Simulation summary

[MACE-MPA-0 (a learned potential that was trained on PBE), at its own relaxed structure and not DFT's] PbCl2-type tin(II) chloride: mean atomic volume = 30.9 Å3/atom [experiment: volume = 26.49 Å³/atom (diffraction)]
[r2SCAN+rVV10] UCu₂Cs₂Se₄ [C2/m]: mean atomic volume = 27.5 Å3/atom
[DFT-r2SCAN] cuprous sulfide [R3̄m]: mean atomic volume = 20.0 Å3/atom [experiment: Cu2S (P43212): volume = 15.02 Å³/atom (diffraction)]
[DFT-r2SCAN] Sc₆C₂O₂N [C2/m]: mean atomic volume = 13.0 Å3/atom